formula & symmetry & method & result & experimental value \\
\hline
C$_{5}$H$_{6}$OS$_{2}$ & P2$_{1}$, #4 & r2SCAN+D4 & calculated minimum direct band gap 2.77 eV & - \\
Rb$_{4}$KBi$_{2}$ & R$\bar{3}$m & HSE06 & calculated minimum direct band gap 0.11 eV & - \\
Cs4Pu3O12 & Immm & r²SCAN & calculated minimum direct band gap 0.68 eV & - \\
alpha-hafnium nitride iodide & - & HSE06 & calculated minimum direct band gap 2.62 eV & - \\
AuRbCl$_{2}$ & I4/mcm, #140 & HSE06 & calculated minimum direct band gap 4.63 eV & - \\
ScNaTe$_{2}$ & Pnma, #62 & r²SCAN & calculated minimum direct band gap 1.13 eV & - \\
CuBaSeF & Cmme, #67 & HSE06 & calculated minimum direct band gap 2.87 eV; crystallographic density D$_{x}$ 5.47 g/cm3 & CuBaSeF (P4/nmm): band gap = 3.0 eV (optical measurement) \\
KLuF4 & Cmcm & r²SCAN & calculated minimum direct band gap 6.17 eV & - \\